First-principles data

Task: estimate the DFT-r2SCAN result for rhombohedral HgPtO<sub>2</sub> (space group R-3m).
Answer: wavelength (dip in reflectance) 450 nm and reflectance (dip in reflectance) 23 %

Q: What does HSE06+D3 give for Si3As2O9 (space group P63/m)?
A: The magnetic moment is 0.00 μB/atom.

Q: What does r2SCAN+rVV10 give for rhombohedral NaLi<sub>2</sub>BiBr<sub>6</sub> (space group R3)?
A: The nearest neighbours (Li–Br) is 2.65 Å, the nearest neighbours (Bi–Br) is 2.85 Å and the nearest neighbours (Na–Br) is 2.88 Å.

Q: What does DFT-r2SCAN give for CsBiMoSe5 (space group P1)?
A: The density is 4.86 g/cm³, the energy above competing phases is 63 meV/atom, the cohesive energy is 3.34 eV/atom and the states at Fermi level is 0.09 per eV per atom.

Q: What does DFT-r2SCAN give for tetragonal ScTi<sub>2</sub>Al<sub>5</sub> (space group I4/mmm)?
A: The states at the Fermi level is 0.54 per eV per atom.

Task: estimate the DFT-r2SCAN result for monoclinic Pd<sub>7</sub>Se<sub>2</sub> (space group P2<sub>1</sub>/c).
Answer: states at the Fermi level per eV per atom of its element (Pd 4d) 0.41 and states at the Fermi level per eV per atom of its element (Se 4p) 0.48

Q: What does r2SCAN with HSE06 band edges give for interstitial Dy in Dy2OS2 (space group P21/c) (in the growth that favours it most) (remark: further charges may be stable)?
A: The formation energy with Fermi level in mid gap is 4.51 eV.

Q: What does DFT-r2SCAN give for Cu2Sb-type MnAlGe (300 K)?
A: The median free path (heat carriers) is 34 nm, the median speed (heat carriers) is 3.2 km/s and the median lifetime (heat carriers) is 10 ps.

Q: What does MN15-L give for rhombohedral SrPdF<sub>6</sub> (space group R-3m)?
A: The theoretical widest gap near the Fermi level is 2.829 eV and the theoretical gap between filled and empty levels is 2.829 eV.

Task: estimate the DFT-r2SCAN result for rhombohedral LaWN<sub>3</sub> (space group R3m).
Answer: electron effective mass 0.57 m_e

Q: What does DFT-PBEsol give for rhombohedral KPF<sub>6</sub> (space group R-3) (shear strain of +5.4% between the [0001] and [11-20] directions)?
A: The electron effective mass is 0.62 m_e.

Task: estimate the DFT-HSE06 result for orthorhombic FrAuO2 (francium gold oxide) (space group Cmcm, #63).
Answer: theoretical least direct gap 3.65 eV, theoretical band gap with spin-orbit coupling 3.32 eV and theoretical least direct gap with spin-orbit coupling 3.67 eV

Task: estimate the DFT-r2SCAN result for Sc3PtAu2In3 (space group P-62m).
Answer: states at the Fermi level per eV per atom of its element (Sc 3d) 0.68, states at the Fermi level per eV per atom of its element (Pt 5d) 0.11, states at the Fermi level per eV per atom of its element (Au 5d) 0.052, states at the Fermi level per eV per atom of its element (In 5s) 0.014 and states at the Fermi level per eV per atom of its element (In 5p) 0.26

Task: estimate the DFT-r2SCAN result for tetragonal Sr<sub>2</sub>Cu<sub>3</sub>O<sub>4</sub>Br<sub>2</sub> (space group I4/mmm) (remark: may be too low, without LO-TO splitting).
Answer: highest phonon frequency 601 cm-1

Task: estimate the r2SCAN+U result for orthorhombic Pb<sub>2</sub>NpO<sub>5</sub> (space group Immm).
Answer: energy above hull 6 meV/atom and density 9.26 g/cm³

Q: What does MACE-MPA-0 (machine-learned potential) give for β-MoSi<sub>2</sub> (space group P6<sub>2</sub>22)?
A: The volume is 13.5 Å³/atom.
When MoSi2 (I4/mmm) is measured, the volume is 13.42 Å³/atom (diffraction).

Task: estimate the a search for hops corrected in HSE06 (with a learned potential, which alone relaxed some or all structures) result for rutile HfO<sub>2</sub> (ion: Cu, by: interstitial, directions: 1).
Answer: migration barrier for interstitial Cu along the easiest path, by HSE06 0.14 eV

Q: What does DFT-r2SCAN give for the (110) surface of Ca2CuF8 (space group C2/m) (ending in F over F and Ca, from the bulk band edges) (remark: The electron affinity lies outside the usual range, so it may be wrong)?
A: The surface electron affinity is 8.14 eV.

Q: What does DFT-r2SCAN give for AlB2-type YbSi<sub>2</sub>?
A: The reflectance (450 nm) is 55 %, the reflectance (550 nm) is 70 %, the reflectance (633 nm) is 73 % and the reflectance (650 nm) is 71 %.

Q: What does DFT-r2SCAN give for hexagonal RbGaAsH (space group P6<sub>3</sub>mc) (using the RbAlAsH cell parameters)?
A: The elastic constant C33 is 51.58 GPa, the elastic constant C44 is 22.74 GPa, the Poisson's ratio (Hill average) is 0.219, the longitudinal speed of sound in a polycrystal is 4.055 km/s, the transverse speed of sound in a polycrystal is 2.434 km/s and the elastic Debye temperature is 280.8 K.

Task: estimate the DFT-r2SCAN result for orthorhombic V<sub>6</sub>MoCr<sub>5</sub> (space group Cmmm).
Answer: states at the Fermi level per eV per atom of its element (V 3d) 0.95, states at the Fermi level per eV per atom of its element (Mo 4d) 0.65 and states at the Fermi level per eV per atom of its element (Cr 3d) 0.87

Q: What does DFT-r2SCAN give for monoclinic Pt<sub>3</sub>AlSi<sub>5</sub> (space group C2/c)?
A: The colour CIELAB (L*) is 66, the colour CIELAB (a*) is 8, the colour CIELAB (b*) is 2 and the colour CIELAB (C*) is 9.

Q: What does CHGNet 0.3.0 (machine-learned potential) give for MoZrTi2O8 (space group P422) (remark: without LO-TO splitting)?
A: The highest zone-center phonon is 733 cm-1.

Q: What does DFT-r2SCAN give for Ti3Ni2Pd2As4 (space group Pm)?
A: The electrons per atom (filled shells, As 4s) is 1.6, the band centre from the Fermi level (filled shells, As 4s) is -12.25 eV, the electrons per atom (filled shells, As 4p) is 3.8 and the band centre from the Fermi level (filled shells, As 4p) is -4.37 eV.